Calculated properties

LiMnTiF6 [P321] / r2SCAN+U / number of electrons in occupied 3d states per Mn atom: 5.1 / occupied Mn 3d band center relative to the valence band maximum: -3.07 eV / number of electrons in occupied 3d states per Ti atom: 1.9 / occupied Ti 3d band center relative to the valence band maximum: -3.52 eV / number of electrons in occupied 2p states per F atom: 5.7 / occupied F 2p band center relative to the valence band maximum: -5.78 eV
zinc lead bromide ZnPbBr4 [P2/m] / HSE06+D3(BJ) / highest Γ-point phonon frequency of the simulation cell: 167.2 1/cm
C9H12INO3 [P21] / r2SCAN+rVV10 / modulus of rigidity: 6.1 GPa / Young modulus: 16.3 GPa / lateral contraction ratio ν: 0.33 / theoretical density: 1.97 g/cc / bulk modulus: 15.1 GPa / AU: 1.8
rock-salt BaTe [Fm-3m], interstitial H, in the growth that favours it most / r2SCAN+rVV10 with HSE06 band edges / formation energy E_f of the defect with charge +1 for a Fermi level at the top of the valence band: 0.80 eV / formation energy E_f of the defect with charge 0 for a Fermi level at the top of the valence band: 2.28 eV / formation energy E_f of the defect with charge -1 for a Fermi level at the top of the valence band: 3.24 eV
inverse Heusler Fe2CoSi [F-43m], (110) surface / BEEF-vdW, on RPBE's structures / energy of adsorption Ead of oxygen at the BEEF-vdW level: -0.57 eV / energy of adsorption Ead of carbon at the BEEF-vdW level: 1.46 eV / ΔE_C* − ΔE_O* from BEEF-vdW: 2.02 eV
BaAg2(011) (Imma) grown on Mg(10-11) (P63/mmc) / r2SCAN+rVV10 / work of separation: 1.18 J m-2 / shortest film–substrate distance: 2.72 Å / Φ(BaAg2) − Φ(Mg): -1.52 eV
Y2Ca3Si3O12 [Ia-3d] / HSE06 / calculated Eg: 5.67 eV
LaSbF8 [P21/m] / r2SCAN + SOC / band gap Eg including spin-orbit coupling (r2SCAN): 5.07 eV
Mg4Pd2Zn3 [P-3m1] / r²SCAN / electric field gradient Vzz at Pd: -3.63 ×10²¹ V/m² / (Vxx − Vyy)/Vzz at the Pd site: 0.00 / unsigned quadrupole coupling constant (QCC) of Pd: 57.9 MHz / highest nuclear quadrupole resonance frequency of palladium: 17.4 MHz
CdMn4Se4Te [Cm] / MACE-MPA-0 (machine-learned potential) (remark: not the ground state) / lowest ω_opt(Γ) (< 0 if imaginary): 39.95 1/cm
Sc-Zr-Rh-Zn compound ScZrRhZn [F-43m] / r²SCAN / wavelength at the reflectance minimum: 580 nm / R_min at the reflectivity dip: 36 %
indium gallium oxide InGa7O12 [P-1], point defect Mg_{Ga}, on the 2i (0.28, 0.04, 0.04) site / HSE06 (remark: further charges may be stable) / ε(0/+) − Ev: 0.19 eV / donor ionization energy (0/+): 3.74 eV / acceptor ionization energy (-/0): 0.84 eV / Ec − ε(-/0): 3.09 eV
Eu-Ga compound EuGa4 [I4/mmm] / r²SCAN / magnetisation μ0M: 0.80 T / Fermi-level spin polarization: 36 % [experiment: saturation moment per atom = 1.4 μB (BaAl4-type tetragonal, single crystal, in a saturating field, 2 K, isothermal magnetisation)]
amorphous In40O60, point defect S_{O}, average over sites / HSE06 (remark: this method failed its lab check; a learned potential made the glass) / ε(0/+) − Ev: 1.02 eV / donor ionization energy (0/+): 1.10 eV / ε(0/2+) − Ev: 1.78 eV / Ec − ε(0/2+): 0.34 eV
lanthanum iron nickel phosphide LaFeNiP2 [I-4m2] / r²SCAN / ⟨V_Bader⟩(La): 21.1 Å3 / ⟨V_Bader⟩(Fe): 11.2 Å3 / ⟨V_Bader⟩(Ni): 11.8 Å3 / ⟨V_Bader⟩(P): 19.2 Å3
CoGa2Se4 [I-42m], +1.5% biaxial strain in the (001) plane / GGA-PBEsol (remark: doubtful: the gap is so narrow that the bands may be crossed or inverted) / calculated Eg: 0.13 eV
Mg3ZnO4 [Pm-3m], N on O's site, site 3d at 0.5 0 0 / r2SCAN with HSE06 band edges / number of unpaired electrons per defect of charge 0: 1 / number of unpaired electrons per defect of charge -1: 0.00
Gd2ReMnB4 [P21/m], (101) surface / r²SCAN / surface energy per unit area: 1.45 J m-2
HfTiSnO6 [P312], at 4.5 GPa / PET-OMAD-S+D3(BJ) (machine-learned potential) / mean atomic volume: 11.0 Å³/atom
thallium barium oxide Tl2BaO2 [R-3m] / rev-vdW-DF2 / net magnetic moment μ: 0.00 μ_B/atom
barium indium bismuth phosphide Ba2In2Bi2P [C2/m] / r2SCAN+rVV10 / unsigned quadrupole coupling constant (QCC) of In: 84.5 MHz / highest nuclear quadrupole resonance frequency of indium: 14.0 MHz / electric field gradient Vzz at Bi: -82.9 ×10²¹ V/m² / (Vxx − Vyy)/Vzz at the Bi site: 0.17 / unsigned quadrupole coupling constant (QCC) of Bi: 845 MHz / highest nuclear quadrupole resonance frequency of bismuth: 141 MHz
C16H8F4N2S2 [P21/c], point defect V_{N} / DD-RSH-CAM / ε(0/+) − Ev: 0.66 eV / donor ionization energy (0/+): 4.64 eV / acceptor ionization energy (-/0): 3.70 eV / Ec − ε(-/0): 1.61 eV
film of AlTi4N3(0001) (P63/mmc) on Ba2ZrS4(001) (I4/mmm) / r2SCAN+rVV10 with HSE06 band edges (remark: this method failed a lab check: a barrier's change between two metals on one substrate) / n-type SBH: -1.34 eV / p-type SBH: 2.70 eV
non-crystalline InGaZnO₄, In on the Ga site, mean value for the sites sampled / HSE06 (remark: this method failed its lab check; a learned potential made the glass; only 2 of 6 sites gave a value) / ε(2-/0) − Ev: 3.91 eV / Ec − ε(2-/0): -1.17 eV
BaW16O56P4 [C2/m] / r2SCAN+U / 450 nm reflectance: 9 % / 550 nm reflectance: 4 % / 633 nm reflectance: 29 % / 650 nm reflectance: 30 %
La-Y-Zn-Ga compound LaYZn2Ga2 [P-3m1] / SevenNet-l3i5 (machine-learned potential) / G_Hill: 23.96 GPa / E_Hill: 64.27 GPa / c11: 117.6 GPa / c12: 58.17 GPa / c13: 53.65 GPa / c33: 68.92 GPa
PdSe2O5 [C2/c], point defect N_{O}, at (0.13, 0.23, 0.51), Wyckoff 8f / r2SCAN+rVV10 with HSE06 band edges / emission bandwidth at 300 K for hole capture by a center of charge -1: 0.38 eV
silver phosphide Ag2P3 [C2/m], self-localized electron / r²SCAN (remark: no self-trapped carrier was found) / stabilisation energy of the self-trapped state: 0.00 eV
LaNi4Cu [P-6m2] / r²SCAN / ΔEf: -0.22 eV per atom [experiment: LaNi4Cu (P6/mmm): formation enthalpy = -143.1 kJ/mol, or -0.2472 eV/atom (298 K)]
cesium magnesium palladium fluoride CsMgPdF6 [Imma] / r²SCAN / nearest-neighbour bond length d(Mg–F): 1.91 Å / nearest-neighbour bond length d(Pd–F): 1.96 Å / nearest-neighbour bond length d(Cs–F): 3.06 Å
Mn-Ru-Al compound MnRu2Al5 [I4/mmm] / PBEsol+DMFT / maximum PM-phase persistent d-shell moment: 1.700 Bohr magnetons / highest instantaneous on-site magnetic moment of the d electrons: 2.384 Bohr magnetons / quasiparticle mass renormalisation: 2.748
Hf-Zr-Cu compound HfZr4Cu [P4/mmm] / r²SCAN (remark: metallic, and in good metals electrons carry most of the heat) / electronic thermal conductivity from the Wiedemann–Franz law at 300 K: 10 W/m·K / Pugh ratio (K/G): 2.45 / speed of longitudinal sound waves: 4.44 km/s / transverse wave speed cT: 2.28 km/s / Debye-averaged speed of sound: 2.56 km/s / θD: 275 K / lower limit of lattice thermal conductivity: 0.66 W/m·K